Simulation summary

## rock-salt GeSe (Fm-3m)
DFT-PBEsol results
volume: 21.4 Å³ per atom
experiment: GeSe (Pnma): volume = 22.91 Å³/atom (diffraction)

## strontium disilicide (SrSi₂) (R3̄m, rhombohedral)
PET-OMat-S (machine-learned potential) results
volume: 24.3 Å³ per atom
experiment: SrSi2 (P4132): volume = 23.26 Å³/atom (diffraction)

## ZrZnAl₂ (P4/mmm, tetragonal)
DFT-PBEsol results
volume: 16.5 Å³ per atom

## nickel (Ni) (Pm3̄n, cubic)
rSCAN results
volume: 10.7 Å³ per atom
experiment: Ni (Fm-3m): volume = 10.94 Å³/atom (293 K, diffraction)

## Zr₂CAs (R3m, rhombohedral)
DFT-HSE06 results
volume: 16.3 Å³ per atom

## Ga₅AlAs₄Sb₂ (P3m1, trigonal)
CAM-B3LYP results
volume: 24.7 Å³ per atom

## Ti2Pd2GaSb (I-42d)
DFT-r2SCAN results
volume: 18.6 Å³ per atom

## Ni₂FeF₇ (P4/mmm, tetragonal)
r2SCAN+U results
volume: 13.5 Å³ per atom